DFT results

## orthorhombic GeO₂ (space group Ima2, No. 46)
r2SCAN shifted to the HSE06 gap results
a-axis refractive index at 589 nm: 1.51
refractive index for 589 nm light polarised parallel to the b-axis: 1.53
refractive index along the c axis at 589 nm: 1.53
observed: GeO2 (P3221): refractive index = 1.695 (single crystal, at 589 nm, in the basal plane, polarizing microscope); GeO2 (quartz type, P3121): refractive index = 1.724 (single crystal, at 589 nm, along c)

## monoclinic CsCeO(AsO₄) (space group C2/c, No. 15)
r2SCAN shifted to the HSE06 gap results
n(589 nm) nearly ⊥ bc: 1.80
refractive index for 589 nm light polarised parallel to the b-axis: 1.86
n(589 nm) at 4° from c: 1.98

## orthorhombic Nb₂Te₃O₁₁ (space group P2₁2₁2, No. 18)
r2SCAN shifted to the HSE06 gap results
a-axis refractive index at 589 nm: 2.13
refractive index for 589 nm light polarised parallel to the b-axis: 2.22
refractive index along the c axis at 589 nm: 2.13

## monoclinic Tl₃RuCl₇ (space group Cm, No. 8)
r2SCAN+rVV10 shifted to the HSE06 gap results
n(589 nm) at 4° from c: 3.38
n(589 nm) nearly ⊥ bc: 2.19
refractive index for 589 nm light polarised parallel to the b-axis: 2.66

## rhombohedral NaGdSe₂ (space group R3̄m, No. 166)
r2SCAN+rVV10 shifted to the HSE06 gap results
refractive index perpendicular to the c axis at 589 nm: 2.64
refractive index along the c axis at 589 nm: 2.44

## CsCuRuF6 (space group C2/c)
r2SCAN shifted to the HSE06 gap results
principal refractive index at 589 nm (axis nearly normal to the ab plane): 1.83
RI at 589 nm (vibration direction 7° from a): 2.34
refractive index for 589 nm light polarised parallel to the b-axis: 2.39

## rhombohedral TaHPo₂ (space group R3m, No. 160)
r2SCAN shifted to the HSE06 gap+SOC results
refractive index perpendicular to the c axis at 589 nm: 5.19
refractive index along the c axis at 589 nm: 3.79

## tetragonal YBiCu₂O₂Se₂ (space group P4mm, No. 99)
r2SCAN shifted to the HSE06 gap+SOC results
refractive index perpendicular to the c axis at 589 nm: 3.68
refractive index along the c axis at 589 nm: 3.58

## triclinic C₂₄H₁₈Cl₂N₂PdS₂ (space group P1̄, No. 2)
r2SCAN+rVV10 shifted to the HSE06 gap results
RI at 589 nm (vibration direction 27° from a): 1.96
n(589 nm) at 20° from c: 2.26
refractive index at 589 nm in a direction 26° from the b axis: 4.18

## monoclinic Y₂MnFeO₆ (space group P2₁/c, No. 14)
r2SCAN+U shifted to the HSE06 gap results
n(589 nm) at 62° from c: 2.25
refractive index for 589 nm light polarised parallel to the b-axis: 2.33
RI at 589 nm (vibration direction 27° from a): 2.36

## tetragonal Sm₂Bi₂Ti₃O₁₂ (space group I4/mmm, No. 139)
r2SCAN shifted to the HSE06 gap results
refractive index perpendicular to the c axis at 589 nm: 2.36
refractive index along the c axis at 589 nm: 2.33

## C12H19Cl3O2 (space group P21)
r2SCAN+rVV10 shifted to the HSE06 gap results
RI at 589 nm (vibration direction 39° from a): 1.61
refractive index for 589 nm light polarised parallel to the b-axis: 1.64
n(589 nm) at 22° from c: 1.66

## tetragonal SrLa₂Cr₂O₇ (space group I4/mmm, No. 139)
r2SCAN+U shifted to the HSE06 gap results
refractive index perpendicular to the c axis at 589 nm: 2.15
refractive index along the c axis at 589 nm: 2.20

## orthorhombic BaMn₂Ti₂O₇ (space group Imm2, No. 44)
r2SCAN+U shifted to the HSE06 gap results
a-axis refractive index at 589 nm: 2.16
refractive index for 589 nm light polarised parallel to the b-axis: 2.10
refractive index along the c axis at 589 nm: 2.11

## Sb2O5 (space group Cmcm)
r2SCAN shifted to the HSE06 gap results
a-axis refractive index at 589 nm: 1.90
refractive index for 589 nm light polarised parallel to the b-axis: 1.98
refractive index along the c axis at 589 nm: 2.04
observed: Sb2O5 (C2/c): refractive index = 2 (at 589 nm); Sb2O5 (phase not stated): refractive index = 2 (mean index)

## triclinic C₂₀H₁₇GeN (space group P1̄, No. 2)
r2SCAN+rVV10 shifted to the HSE06 gap results
n(589 nm) at 33° from c: 1.72
refractive index at 589 nm in a direction 45° from the b axis: 1.87
refractive index at 589 nm in a direction 46° from the b axis: 1.92

## rhombohedral Na₂LaAtO₆ (space group R3̄, No. 148)
r2SCAN shifted to the HSE06 gap results
refractive index perpendicular to the c axis at 589 nm: 2.03
refractive index along the c axis at 589 nm: 2.02

## tetragonal NaAc₅S₈ (space group I4̄, No. 82)
r2SCAN+rVV10 shifted to the HSE06 gap results
refractive index perpendicular to the c axis at 589 nm: 2.56
refractive index along the c axis at 589 nm: 2.57

## PbRhTeO6 (space group P-31c)
r2SCAN shifted to the HSE06 gap results
refractive index perpendicular to the c axis at 589 nm: 2.36
refractive index along the c axis at 589 nm: 2.41

## monoclinic Ba₂NdMoO₆ (space group C2/m, No. 12)
r2SCAN+U shifted to the HSE06 gap results
RI at 589 nm (vibration direction 25° from a): 2.26
refractive index at 589 nm in a direction 20° from the b axis: 2.27
n(589 nm) at 50° from c: 2.32

## triclinic C₂₆H₃₁N₃O₆ (space group P1, No. 1)
r2SCAN+rVV10 shifted to the HSE06 gap results
n(589 nm) at 37° from c: 1.64
refractive index at 589 nm in a direction 48° from the b axis: 1.76
refractive index at 589 nm in a direction 45° from the b axis: 1.77

## Mg4ZrN4 (space group P-1)
r2SCAN shifted to the HSE06 gap results
RI at 589 nm (vibration direction 27° from a): 2.39
refractive index at 589 nm in a direction 12° from the b axis: 2.42
n(589 nm) at 37° from c: 2.48

## Ca4PbPo5 (space group I4/mmm)
r2SCAN+rVV10 shifted to the HSE06 gap results
refractive index perpendicular to the c axis at 589 nm: 2.83
refractive index along the c axis at 589 nm: 3.34

## rhombohedral Ca₂BiSbO₆ (space group R3̄, No. 148)
r2SCAN shifted to the HSE06 gap+SOC results
refractive index perpendicular to the c axis at 589 nm: 2.24
refractive index along the c axis at 589 nm: 2.13